We ran r2SCAN+rVV10 with HSE06 band edges on a native Ag interstitial (Agᵢ) in Ag₃AsSe₄ (space group Pmn2₁, No. 31) (under the most favorable growth conditions for the defect) (remark: further charges may be stable) and found that its E_form (E_F at midgap) is 0.28 eV.

When holes in MgTi₂O₅ (space group Cmc2₁, No. 36) is calculated with r2SCAN with spin–orbit coupling, the thermoelectric power (TEP) at 300 K with doping of 1e+18 per cubic centimetre is 700 μV K⁻¹, the thermoelectric power (TEP) at 300 K with doping of 1e+19 per cubic centimetre is 502 μV K⁻¹, the thermoelectric power (TEP) at 300 K with doping of 1e+20 per cubic centimetre is 306 μV K⁻¹ and the thermoelectric power (TEP) at 300 K with doping of 1e+21 per cubic centimetre is 130 μV K⁻¹.

When CaPd₂P₂ (space group P4/nmm, No. 129) is calculated with r2SCAN meta-GGA, the PDOS(E_F) of calcium 3d orbitals per eV per atom of Ca is 0.25, the PDOS(E_F) of palladium 4d orbitals per eV per atom of Pd is 0.32 and the PDOS(E_F) of phosphorus 3p orbitals per eV per atom of P is 0.43.

When AgCdInS₃ (space group Cm, No. 8) is calculated with r2SCAN+rVV10 and r2SCAN, the average electronic dielectric constant is 6.39.

When WN₂ (space group Fd3̄m, No. 227) is calculated with r2SCAN with spin–orbit coupling (remark: The undoped crystal's own electrons and holes change the coefficient by 10 μV/K or more up to 10¹⁸ per cm³ at 900 K, and the second set's often at heavier doping and lower temperature too. Those values hang on the gap, and on giving electrons and holes the same relaxation time. r2SCAN usually makes a gap too narrow. HSE06 gives these bands a gap of 1.36 eV), the intrinsic σ/τ at 600 K is 0.0022 ×10¹⁸ per Ω m s and the intrinsic σ/τ at 900 K is 0.067 ×10¹⁸ per Ω m s.

When CuP₂ (space group P2₁/c, No. 14) is calculated with r2SCAN+rVV10, the mean atomic volume is 15.8 Å3/atom. Measurements on it find a volume of 16.14 Å³/atom (diffraction).

When Rb2OsOCl5 (space group I4mm) is calculated with r2SCAN+rVV10 shifted to the HSE06 gap, the computed onset energy in excess of the band gap E_g is 1.14 eV, the lowest photon energy with direct absorption coefficient α_dir ≥ 10 μm⁻¹ is 2.86 eV, the absorption coefficient at 589 nm from direct transitions is 0.75 per μm and the ideal solar cell efficiency η (thickness L = 0.5 μm, direct absorption) is 8.0 %.

We ran r2SCAN with HSE06 band edges on a Sb-on-Te substitution (SbTe) in SrGeTeO₆ (space group P312, No. 149) (under the most favorable growth conditions for the defect) (remark: further charges may be stable) and found that its formation energy at the VBM for charge state +1 is 2.03 eV, its formation energy at the VBM for charge state 0 is 1.65 eV and its formation energy at the VBM for charge state -1 is 3.55 eV.

When TiVCAs (space group P3̄m1, No. 164) is calculated with r2SCAN meta-GGA, the reflectance (λ = 450 nm) is 41 %, the reflectance (λ = 550 nm) is 49 %, the reflectance (λ = 633 nm) is 53 % and the reflectance (λ = 650 nm) is 54 %.

We ran r2SCAN+U on SrFePuO₅ (space group C2/c, No. 15) and found that its electron mass parallel to the c-axis is 33 m_0.

When C₁₈H₁₇BrO₄ (space group P1̄, No. 2) is calculated with r2SCAN+rVV10, the mean atomic volume is 9.5 Å3/atom.

When Ca₃LaZn₈ (space group P3m1, No. 156) is calculated with r2SCAN meta-GGA, the ΔE_f is -0.30 eV/atom.

We ran DD-RSH-CAM on H at an interstitial site (Hᵢ) in huntite CaMg₃(CO₃)₄ and found that its transition level (-/+) above E_v is 5.76 eV and its transition level (-/+) below E_c is 4.38 eV.

We ran HSE06 hybrid DFT on SnGeTeSe (space group R3m, No. 160) and found that its computed energy gap is 0.06 eV.

When electrons in Cs₂UO₂Cl₄ (space group C2/m, No. 12) is calculated with HSE06 with spin–orbit coupling (remark: The electrons are so heavy that they may hop rather than move in bands, which the calculation assumes), the thermoelectric power (TEP) at 300 K with doping of 1e+18 per cubic centimetre is -766 μV K⁻¹, the thermoelectric power (TEP) at 300 K with doping of 1e+19 per cubic centimetre is -568 μV K⁻¹, the thermoelectric power (TEP) at 300 K with doping of 1e+20 per cubic centimetre is -368 μV K⁻¹ and the thermoelectric power (TEP) at 300 K with doping of 1e+21 per cubic centimetre is -161 μV K⁻¹.

When Sr-åkermanite (Sr2MgSi2O7) (space group P-421m) (on the r2SCAN structure) is calculated with TASK, the computed smallest direct gap is 7.46 eV.

We ran r2SCAN meta-GGA on LaPdGa3 (space group Cmcm) and found that its minimum palladium–gallium bond distance d_min is 2.51 Å and its minimum lanthanum–gallium bond distance d_min is 3.17 Å.

We ran r2SCAN meta-GGA on Ba₃ScIr₂O₉ (space group P3̄m1, No. 164) and found that its 11 component of the elastic stiffness tensor in Voigt notation is 290 GPa, its 12 component of the elastic stiffness tensor in Voigt notation is 115 GPa, its 13 component of the elastic stiffness tensor in Voigt notation is 113 GPa, its 33 component of the elastic stiffness tensor in Voigt notation is 291 GPa, its 44 component of the elastic stiffness tensor in Voigt notation is 87.7 GPa and its 14 component of the elastic stiffness tensor in Voigt notation is 1.6 GPa.

When CuGa₂Te₃I (space group Cm, No. 8) is calculated with HSE06 hybrid DFT, the computed energy gap is 1.32 eV.

We ran MACE-MPA-0 (machine-learned potential) on the (100) IrAu₂Zn₅ surface (space group I4/mmm, No. 139) (d_slab = 4.0 Å) (remark: doubtful: the cells may differ in a second way, such as a distortion that only some of them made, so their differences needn't come from the stated change) and found that its γ_surf is 0.85 J/m^2.

We ran r2SCAN meta-GGA on Mg₂ScHf₃N₆ (space group C2/m, No. 12) and found that its unscreened Drude plasma energy is 4.05 eV, its smallest eigenvalue of the unscreened plasma frequency tensor is 3.66 eV, its first (lowest) plasmon energy is 1.56 eV, its onset of interband transitions is 3.03 eV, its optical transparency window width ΔE above the plasmon is 1.47 eV and its α_s (opaque sample) is 61 %.

When Ni₂HfGa (space group P6₃/mmc, No. 194) is calculated with r2SCAN meta-GGA, the shear modulus of elasticity is 77.7 GPa, the E is 203 GPa, the ν is 0.31, the theoretical density is 10.8 g/cc, the bulk modulus B is 174 GPa and the A_U is 0.07.

When B2 PdCu (space group Pm-3m) is calculated with DFT (PBEsol), the average DOS within approximately ±0.2 eV of the Fermi level is 1.003 states/eV per atom and the average band velocity magnitude at E_F is 3.056 10⁵ m/s.

When NbW₄Mo₅ (space group P4/mmm, No. 123) ([001] axis strained uniaxially by +2%) is calculated with r2SCAN meta-GGA (remark: doubtful), the ΔE vs. the undeformed cell is 8.445 meV atom⁻¹.